formula	symmetry	case	method	remark	result	experiment
orthorhombic Ti2N2S	Cmc2_1	+2% strain along [001], no Poisson relaxation	r2SCAN	-	lowest optical phonon at the zone centre (negative if imaginary) 77.00 cm⁻¹; mean electronic relative permittivity 7.118; long-wavelength refractive index (mean over directions) 2.668	-
L12 Ag3In	-	shear strain of +3.6% between the [110] and [001] directions	PBEsol	-	lowest optical phonon at the zone centre (negative if imaginary) 95.14 cm⁻¹	-
monoclinic InAl2NSb2	Cm	-	PBEsol	-	lowest optical phonon at the zone centre (negative if imaginary) 16.90 cm⁻¹	-
Hg3ZnSe2Te2	R3m	-	PBEsol	-	lowest optical phonon at the zone centre (negative if imaginary) 20.06 cm⁻¹	-
orthorhombic Hf3MoIr2	Cmmm	-	r2SCAN	-	lowest optical phonon at the zone centre (negative if imaginary) 91.60 cm⁻¹	-
orthorhombic AlBNP	Pmm2	(010) biaxial strain, ε = -1%	CHGNet 0.3.0 (machine-learned potential)	doubtful: it relaxed to a cell whose proportions differ from the given one's by over 8%	lowest optical phonon at the zone centre (negative if imaginary) 164.0 cm⁻¹	-
orthorhombic BeCdSeTe	Pmm2	(100) in-plane biaxial strain of +1.5%, no out-of-plane cell relaxation	PBEsol	-	lowest optical phonon at the zone centre (negative if imaginary) 65.40 cm⁻¹	-
Hf3SiO8	P-43m	-	PBEsol	-	lowest optical phonon at the zone centre (negative if imaginary) 92.83 cm⁻¹; mean lattice thermal conductivity at 300 K 6.463 W/(m K); mean lattice thermal conductivity at 300 K with a single isotope of each element 6.481 W/(m K)	-
orthorhombic PbZnSn2Se4	Pmmm	-	PBEsol	-	lowest optical phonon at the zone centre (negative if imaginary) -92.08 cm⁻¹	-
B2 RuAl	Pm-3m	-3% uniaxial strain along [111]	r2SCAN	-	lowest optical phonon at the zone centre (negative if imaginary) 314.8 cm⁻¹; resistivity from phonons at 300 K (in the basal plane) 6.811 μΩ cm; resistivity from phonons at 300 K (along c) 6.417 μΩ cm; electron-phonon coupling constant λ 0.382; electrons' mean free path at 300 K 8.991 nm	unstrained RuAl (Pm-3m): resistivity 14.3 μΩ cm (polycrystal, 300 K, van der Pauw)
HgMg4Se2Te3	R3m	-	PBEsol	-	lowest optical phonon at the zone centre (negative if imaginary) 18.34 cm⁻¹	-
tetragonal Hf4Co	I4/m	under 6 GPa	r2SCAN	-	lowest optical phonon at the zone centre (negative if imaginary) 41.74 cm⁻¹	-
cubic YNbAl4	F-43m	-	r2SCAN	-	lowest optical phonon at the zone centre (negative if imaginary) 138.6 cm⁻¹	-
orthorhombic Mg5Ag3	Cmmm	-	PBEsol	-	lowest optical phonon at the zone centre (negative if imaginary) 38.42 cm⁻¹; electron-phonon coupling constant λ 0.237; electrons' mean free path at 300 K 22.96 nm	-
monoclinic N2SeS2O2	C2/c	-	rVV10	-	lowest optical phonon at the zone centre (negative if imaginary) 40.36 cm⁻¹	-
scheelite-type BaMoO4	I4_1/a	(001) biaxial strain, ε = -0.75%	r2SCAN	-	lowest optical phonon at the zone centre (negative if imaginary) 75.63 cm⁻¹; mean electronic relative permittivity 3.389; long-wavelength refractive index (mean over directions) 1.841; birefringence (extraordinary less ordinary index) -0.006	-